Calculated properties

compound  space group  case  method  remark  result  measured
NbAs  I41md  dilute Ni solute  r2SCAN  it replaces Nb  solution energy E_sol at solute saturation 2.17 eV; change in volume on solute incorporation -2.6 Å³ per solute atom  -
monoclinic La₂O₆Te  P2₁/c, #14  -  r2SCAN shifted to the HSE06 gap  -  lowest photon energy with direct absorption coefficient α_dir ≥ 1 μm⁻¹ 5.76 eV; calculated E_onset − E_g 0.38 eV; lowest photon energy with direct absorption coefficient α_dir ≥ 10 μm⁻¹ 6.23 eV; optical absorption coefficient for vertical transitions at a wavelength of 589 nm 0.00 per μm; ideal solar cell efficiency for a 0.5 μm thick absorber with direct absorption only 0.0 %  -
β-BaF₆Zr  -  native Zr interstitial, at the allowed chemical potentials that minimize its formation energy  r2SCAN with HSE06 band edges  further charges may be stable  ΔH_f (E_F = E_VBM + E_g/2) -4.24 eV  -
monoclinic AgCl₈K₂Pu  P2/m, #10  -  r2SCAN+rVV10  -  absolute local spin moment on Ag including SOC 0.36 Bohr magnetons; absolute local spin moment on Pu including SOC 3.60 Bohr magnetons; net spin moment with SOC 2.85 μB per formula unit  -
orthorhombic AsS₄Tl₃  Pnma, #62  -  PBEsol  -  unit-cell edge length a 8.833 angstrom; b 10.671 angstrom  a = 8.894, b = 10.855, c = 9.079 Å (diffraction, on the paper's own axes)
orthorhombic As₂CoMg₂Ru  Ibam, #72  -  r2SCAN  -  V_zz(Mg) -1.36 ×10²¹ V/m²; asymmetry parameter η of the Mg EFG tensor 0.11; modulus of the magnesium nuclear quadrupole coupling e²Qq/h 6.55 MHz; maximum magnesium nuclear quadrupole resonance (NQR) frequency 1.96 MHz; V_zz(Co) -1.86 ×10²¹ V/m²; asymmetry parameter η of the Co EFG tensor 0.40  -
Ca4Al3CrSiBO14  P1  -  HSE06  -  electronic part of the relative permittivity (ε_el) 2.96; index of refraction 1.72; linear birefringence 0.016; below-gap reflectance 0.070; electronic polarizability 27.4 Å³ per formula unit  -
NaSr2BiO  P4/mmm  -  r2SCAN+rVV10 shifted to the HSE06 gap  -  calculated E_onset − E_g 0.12 eV; lowest photon energy with direct absorption coefficient α_dir ≥ 10 μm⁻¹ 2.14 eV; optical absorption coefficient for vertical transitions at a wavelength of 589 nm 9.6 per μm; ideal solar cell efficiency for a 0.5 μm thick absorber with direct absorption only 26.5 %  -
tetragonal Ho₃N₄OP  I4/mcm, #140  -  r2SCAN  -  average Bader charge of Ho 2.05 e; average Bader charge of P 3.54 e; average Bader charge of O -1.43 e; average Bader charge of N -2.06 e  -
trigonal GeSb₂Sc₂Te₇  P3̄m1, #164  -  LDA  doubtful: it includes the strain energy of another functional's geometry  heat of formation -0.52 eV/atom  -
orthorhombic LaS₃Tb  Pnma, #62  -  r2SCAN  -  hole effective mass along the a axis 0.84 mₑ; m_h* along b 1.0 mₑ; effective hole mass along the crystallographic c axis 1.3 mₑ  -
monoclinic Bi₂SbTe₃Y₆  C2/m, #12  (112̄) slab, top layer Bi2SbTe3Y6, then Bi2SbTe3Y6  r2SCAN+rVV10  -  out-of-plane displacement of outer tellurium atoms (positive away from the slab centre) 0.15 angstrom; out-of-plane displacement of outer bismuth atoms (positive away from the slab centre) 0.29 angstrom; out-of-plane displacement of outer antimony atoms (positive away from the slab centre) 0.18 angstrom  -
monoclinic MoO₄Ta  P2/m, #10  -  rev-vdW-DF2  -  mean atomic volume 12.9 A^3/atom  -
tetragonal Sb₂SrZn  I4/mmm, #139  -  r2SCAN+rVV10  -  avg. Im ε_inter for λ from 800 to 2500 nm 8.4  -
tetragonal Br₂Fe₂O₅Sr₃  I4/mmm, #139  at a temperature of 300 K  r2SCAN+U+rVV10  -  third- to second-order force ratio F_3/F_2 in percent at classical thermal displacements 16; percent of heat-carrying phonon scattering due to four-phonon processes 14; wave-like tunneling share of κ_L in percent 11  -
tetragonal Ba₄F₁₀Pb  I4/mmm, #139  -  r2SCAN shifted to the HSE06 gap with spin–orbit coupling  -  refractive index in the long-wavelength limit 1.58; electronic part of the relative permittivity (ε_el) 2.48; n(589 nm) 1.59; static electronic birefringence 0.003; double refraction for 589 nm light 0.003; Abbe's number 57  -
cubic CO₂  Pa3̄, #205  +3% axial strain in the [110] direction  HSE06+D3  -  mean atomic volume 15.4 A^3/atom  unstrained CO2 (Pa-3): volume 14.82 Å³/atom (150 K, diffraction)
rhombohedral Br₆Mg₂Mn  R3̄, #148  -  HLE17  -  maximum spin magnetic moment on a single atom 4.595 Bohr magnetons  -
hexagonal BBaFO₃Zn  P6̄, #174  -  HSE06  -  calculated lowest direct bandgap 6.10 eV; calculated band gap including spin-orbit coupling 5.46 eV  optical gap 5.56 eV (UV cut-off)
tetragonal AgI₂Tl  I4/mcm, #140  -  r2SCAN+rVV10 and r2SCAN  -  ν of the strongest IR band 60 cm⁻¹; infrared intensity I_IR of the strongest IR-active phonon 137 km/mol; summed IR intensity ΣI_IR 255 km/mol; highest LO frequency of the IR-active modes 122 cm⁻¹  -
monoclinic BaIr₅La₈  C2/m, #12  -  r2SCAN  -  nearest-neighbour bond length d(La–Ir) 2.83 angstrom; nearest-neighbour bond length d(Ba–La) 4.28 angstrom  -
tetragonal CrGaMn₂  P4/mmm, #123  -  r2SCAN  -  Mn 3d partial density of states at the Fermi level per eV per Mn atom 0.34; Cr 3d partial density of states at the Fermi level per eV per Cr atom 0.78; Ga 4s partial density of states at the Fermi level per eV per Ga atom 0.097; Ga 4p partial density of states at the Fermi level per eV per Ga atom 0.24  -
orthorhombic InSc₆Zn₅  Immm, #71  -  r2SCAN  -  average atomic basin volume of scandium from Bader analysis 12.5 Å³; average atomic basin volume of zinc from Bader analysis 24.8 Å³; average atomic basin volume of indium from Bader analysis 30.5 Å³  -
rhombohedral AgPt₂Sr₄  R3̄m, #166  -  r2SCAN  -  average atomic basin volume of strontium from Bader analysis 21.3 Å³; average atomic basin volume of platinum from Bader analysis 44.7 Å³; average atomic basin volume of silver from Bader analysis 29.9 Å³  -
monoclinic Ga₂O₄Sr  P2₁/m, #11  -  r2SCAN  -  crystal density 5.68 g/cm^3; decomposition energy (negative if stable) 51 meV atom⁻¹; cohesive energy of the solid 5.06 eV/atom  -
tetragonal AlMnPt₆  P4/mmm, #123  -  r2SCAN  -  lightness in the CIE L*a*b* color space 81; a* value 3; color parameter b* -4; CIE 1976 a,b chroma 5  -
CsRbThCl6  P-31c  -  r2SCAN+rVV10  -  modulus of the rubidium nuclear quadrupole coupling e²Qq/h 6.93 MHz; maximum rubidium nuclear quadrupole resonance (NQR) frequency 3.47 MHz; V_zz(Th) 7.44 ×10²¹ V/m²; asymmetry parameter η of the Th EFG tensor 0.00; modulus of the thorium nuclear quadrupole coupling e²Qq/h 559 MHz; maximum thorium nuclear quadrupole resonance (NQR) frequency 168 MHz  -
monoclinic Se₄Ti₃  C2/m, #12  (101) slab  r2SCAN  -  specific surface energy 0.28 J m⁻²  -
I4/mcm W2B(001) on P6/mmm LaCu2(10-11)  -  -  r2SCAN+rVV10  -  W_sep 3.35 J m⁻²; shortest interatomic distance across the interface 2.52 angstrom; work function of W₂B minus that of LaCu₂ 2.00 eV  -
CoAlF6  P-1  -  HSE06  -  calculated lowest direct bandgap 3.97 eV  -
orthorhombic AuRh₂Ta  Pmmn, #59  -  r2SCAN  -  V_zz(Ta) 3.61 ×10²¹ V/m²; asymmetry parameter η of the Ta EFG tensor 0.99; modulus of the tantalum nuclear quadrupole coupling e²Qq/h 277 MHz; maximum tantalum nuclear quadrupole resonance (NQR) frequency 53.1 MHz; V_zz(Rh) -3.61 ×10²¹ V/m²; asymmetry parameter η of the Rh EFG tensor 0.01  -
rhombohedral AsGa₂P  R3̄m, #166  -  PBEsol  without LO-TO splitting  highest optical phonon frequency at Γ 371 cm⁻¹  -